First-principles data

crystal & space group & system & method & remark & result & experiment \\
\hline
hexagonal BaZrSe3 & P63/mmc & - & r2SCAN meta-GGA & - & volume per atom 29.0 Å^3/atom & - \\
monoclinic Cu3 O4 & No. 12 & - & r2SCAN+rVV10 & - & E_form -0.62 eV/atom & - \\
trigonal Ga2 P1 Sb1 & No. 156 & - & PET-OMAD-S (machine-learned potential) & - & c44 25.43 GPa; polycrystalline Poisson's ratio ν (Hill average) 0.281; calculated Vickers hardness (empirical relation) 4.693 GPa; longitudinal sound speed in the polycrystalline material 4.503 km/s; transverse acoustic velocity v_T in polycrystalline form 2.483 km/s; Debye temperature from elastic wave velocities 285.4 K & - \\
rhombohedral Ba1 Hg1 O2 & No. 166 & - & r2SCAN meta-GGA & - & volume per atom 23.8 Å^3/atom & Ba1 Hg1 O2 (P6322): volume 20.59 Å³/atom (diffraction) \\
rhombohedral C2 Cs1 In1 O6 & No. 167 & - & r2SCAN meta-GGA & - & Debye average elastic wave velocity (v_m) 2.44 km/s; longitudinal sound velocity along the fastest direction 5.02 km/s; minimum sound velocity over all directions 1.75 km/s; characteristic acoustic impedance of the polycrystalline material 17.7 MRayl; amorphous limit of the lattice thermal conductivity at 300 K from the Cahill model 0.75 W/(m K) & - \\
monoclinic Cu1 Fe1 O2 & No. 9 & - & r2SCANh & - & theoretical minimum vertical gap between the valence and conduction bands 1.43 eV; mass density 5.41 g/cm^3 & Cu1 Fe1 O2 (delafossite, R-3m): density 5.41 g/cm³ \\
rhombohedral Hg1 Nb3 Sn1 Ta3 & No. 146 & - & RPBE & doubtful: it includes the strain energy of another functional's geometry & enthalpy of mixing ΔH_mix from the Pm-3 end members Nb6HgSn and Ta6HgSn -4.128 meV atom⁻¹ & - \\
ScInN2 & P4/nmm & - & DFT (PBEsol) & - & bulk modulus B_0 194 GPa & - \\
triclinic Br2 F5 Sb1 Sr1 & No. 2 & - & r2SCAN+rVV10 & - & volume per atom 20.4 Å^3/atom & - \\
trigonal Ba1 Pb1 Sn1 & No. 156 & - & Slack's formula on r2SCAN's elastic constants & - & phonon thermal conductivity at T = 300 K (Slack model) 4.1 W/(m K) & - \\
Ga2AlAs3 & Imm2 & +2% biaxial strain in the (001) plane, other dimensions held & SevenNet-l3i5 (machine-learned potential) & - & lowest optical-branch frequency at the BZ center (negative for an imaginary mode) 85.99 cm⁻¹ & - \\
cristobalite-type BAsO4 & - & 10 GPa & HSE06+D3(BJ) & - & theoretical bandgap 6.51 eV & - \\